DFT results

Formula	Space group	Case	Functional	Remark	Result	lab value
Hf<sub>2</sub>ON<sub>2</sub>	I4/mmm, #139	Al-on-Hf substitution (Al<sub>Hf</sub>)	r2SCAN with HSE06 band edges	further charges may be stable	E(-/0) - E<sub>VBM</sub> 0.36 eV; E<sub>CBM</sub> - E(-/0) 2.66 eV	-
Ag<sub>2</sub>Ga<sub>2</sub>SeS<sub>3</sub>	C2, #5	-	r2SCAN	-	NLO coefficient d<sub>powder</sub> 17.6 pm/V; d<sub>max</sub> for E(2ω) ∥ E(ω) 27.9 pm/V; Miller's delta 0.102 pm/V	-
InOBr	Pmmn	at 300 K	r2SCAN+rVV10	-	a-axis lattice thermal conductivity 7.3 W/(m K); κ<sub>lat</sub> (b axis) 7.0 W/(m K); lattice thermal conductivity along the c axis 0.67 W/(m K)	-
MnIrGe	P-62m, #189	-	r2SCAN + SOC	-	magnetocrystalline anisotropy energy per unit volume -7.01 MJ/m³; magnetocrystalline anisotropy energy -1.9 meV per magnetic atom	-
Ba<sub>2</sub>LaSbO<sub>6</sub>	Fm-3m, #225	-	r2SCAN+D3(BJ)	-	static relative permittivity 34.1	Ba2LaSbO6 (R-3): static permittivity = 15.8 (polycrystal, resonant modes of a filled microwave cavity)
Lu<sub>2</sub>ScNbO<sub>7</sub>	Cmcm, #63	-	r2SCAN	-	volume per atom 12.3 Å^3/atom	-
Ca3Ga2	C2/c	-	r2SCAN	-	stiffness matrix element C<sub>44</sub> 22.7 GPa; stiffness matrix element C<sub>55</sub> 34.1 GPa; stiffness matrix element C<sub>66</sub> 21.1 GPa; stiffness matrix element C<sub>15</sub> -20.3 GPa; stiffness matrix element C<sub>25</sub> 14.8 GPa; stiffness matrix element C<sub>35</sub> -1.8 GPa	-
Mn<sub>2</sub>IrCo<sub>2</sub>PdGa<sub>2</sub>	Pmmm, #47	-	BEEF-vdW	doubtful: it includes the strain energy of another functional's geometry	energy relative to the ordered P-4m2 structure 43.60 meV atom⁻¹	-